First-principles data

compound, space group, system, theory, remark, result, experiment
tetragonal HfTiIn2, No. 123, -, r2SCAN meta-GGA, -, second-order elastic constant C11 156 GPa; second-order elastic constant C12 75.7 GPa; second-order elastic constant C13 69.0 GPa; second-order elastic constant C33 169 GPa; second-order elastic constant C44 81.3 GPa; second-order elastic constant C66 68.7 GPa, -
orthorhombic V6WGe, No. 38, "neutral Ge_V center (site 3 of 4), 32-atom cell", HISS, -, DOS within ~0.4 eV of E_F 0.606 states/eV per atom, -
HfPt2S6, R-3, "sheet, 2 layers", r2SCAN+D3(BJ)-ATM, -, cleaving energy 0.3 J/m2, -
NaCl-type indium monotelluride, -, -, r2SCAN+D4, -, cell length a 6.201 Å, a = 6.177 Å (298 K)
UHf2O6, C2/m, -, HSE06 hybrid DFT, -, net magnetic moment μ 0.2 Bohr magnetons per atom, -
hexagonal WMoTe3Se, No. 187, -, r2SCAN+rVV10 and r2SCAN, -, hole Fröhlich parameter α_h 0.071; polaron binding energy E_p (holes) 2.1 meV; average LO phonon energy 30 meV, -
orthorhombic SrZnOSe, No. 36, -, r2SCAN meta-GGA, -, mean net atomic charge of Sr from Bader analysis 1.56 e; mean net atomic charge of Zn from Bader analysis 1.05 e; mean net atomic charge of O from Bader analysis -1.37 e; mean net atomic charge of Se from Bader analysis -1.24 e, -
monoclinic Ag8In7IrTe8Se8, No. 5, -, r2SCAN+rVV10, -, theoretical bandgap 0.2 eV, -
monoclinic La2ScAlS6, No. 14, -, r2SCAN meta-GGA, -, occupied S 3p band center relative to the valence band maximum -2.08 eV, -
(110) tetragonal Ga4GeSb2Se surface, No. 121, -, r2SCAN meta-GGA, -, surface energy per unit area 0.6 J/m2, -
monoclinic Na3CoPd3O8, No. 12, -, HSE06 hybrid DFT, -, theoretical minimum vertical gap between the valence and conduction bands 1.63 eV, -
trigonal FeSc2TaS6, No. 162, -, HSE06+D3, -, theoretical minimum vertical gap between the valence and conduction bands 0.38 eV; volumetric mass density 4.52 g/cm^3, -
orthorhombic SrCaPdAu, No. 38, -, r2SCAN meta-GGA, -, second-order elastic constant C11 74.2 GPa; second-order elastic constant C12 39.2 GPa; second-order elastic constant C13 42.0 GPa; second-order elastic constant C22 64.7 GPa; second-order elastic constant C23 29.2 GPa; second-order elastic constant C33 76.7 GPa, -
tetragonal Y2Ru, No. 140, -, r2SCAN meta-GGA, -, wavelength at the reflectance minimum 650 nm; reflectance at the local minimum of the reflection spectrum 48 %, -
trigonal PbFeIO6, No. 149, -, r2SCAN meta-GGA, -, band-gap shift per unit pressure -25.3 meV/GPa; theoretical band-gap deformation potential dE_g/d ln V 2.33 eV; theoretical derivative of the smallest direct gap with respect to ln V 2.53 eV; logarithmic volume derivative of the magnetic moment 0.03; B 92.3 GPa, -
Ba2YCu5S6, C2/m, electrons, r2SCAN + SOC, "The undoped crystal's own electrons and holes change the coefficient by 10 μV/K or more up to 10¹⁸ per cm³ at 900 K, and the second set's often at heavier doping and lower temperature too. Those values hang on the gap, and on giving electrons and holes the same relaxation time. r2SCAN usually makes a gap too narrow. HSE06 gives these bands a gap of 1.83 eV", thermopower at 900 K for a doping level of 1e+18 cm⁻³ -601 μV/K; thermopower at 900 K for a doping level of 1e+19 cm⁻³ -431 μV/K; thermopower at 900 K for a doping level of 1e+20 cm⁻³ -236 μV/K; thermopower at 900 K for a doping level of 1e+21 cm⁻³ -87 μV/K, -
tetragonal zinc thiogallate, No. 111, -, r2SCAN meta-GGA, -, √⟨u²⟩ per Cartesian component for Zn at 0 K 0.047 Å; √⟨u²⟩ per Cartesian component for Ga at 0 K 0.043 Å; √⟨u²⟩ per Cartesian component for S at 0 K 0.051 Å, -
tetragonal Sc4GeS3, No. 139, -, r2SCAN meta-GGA, -, average volume per atom 19 Å³ per atom, -
monoclinic C16H8I2N2O2, No. 14, -, r2SCAN+rVV10, -, magnitude of C_Q(N) 3.56 MHz; highest NQR transition frequency for N 2.99 MHz; iodine electric field gradient (V_zz) 108 ×10²¹ V/m²; EFG asymmetry (I) 0.05; magnitude of C_Q(I) 1800 MHz; highest NQR transition frequency for I 540 MHz, -
face-centered cubic Al(111)/monoclinic As2Se3(010) interface, -, -, r2SCAN+rVV10, -, shortest distance across the interface 2.54 Å; interface dipole -0.430 eV, -
monoclinic FeAs2O6, No. 12, -, r2SCAN+U, -, mean-field ordering temperature 16 K; Weiss constant θ -19 K; magnon bandwidth 2.2 meV; spin-wave velocity v_sw (maximum) 1.9 km/s, -
tetragonal Ga2CS, No. 122, on the lattice of Al2CS, DD-r2SCANH, -, theoretical bandgap 2.7 eV, -
(103) HZO surface, No. 115, -, r2SCAN meta-GGA, -, surface energy per unit area 1.4 J/m2, -
RbK2OsO4, I-4m2, -, r2SCAN meta-GGA, -, energy above the convex hull 11 meV atom⁻¹; cohesive energy E_c 4.26 eV atom⁻¹; volumetric mass density 4.67 g/cm^3; formation energy per atom including spin-orbit coupling -1.518 eV atom⁻¹, -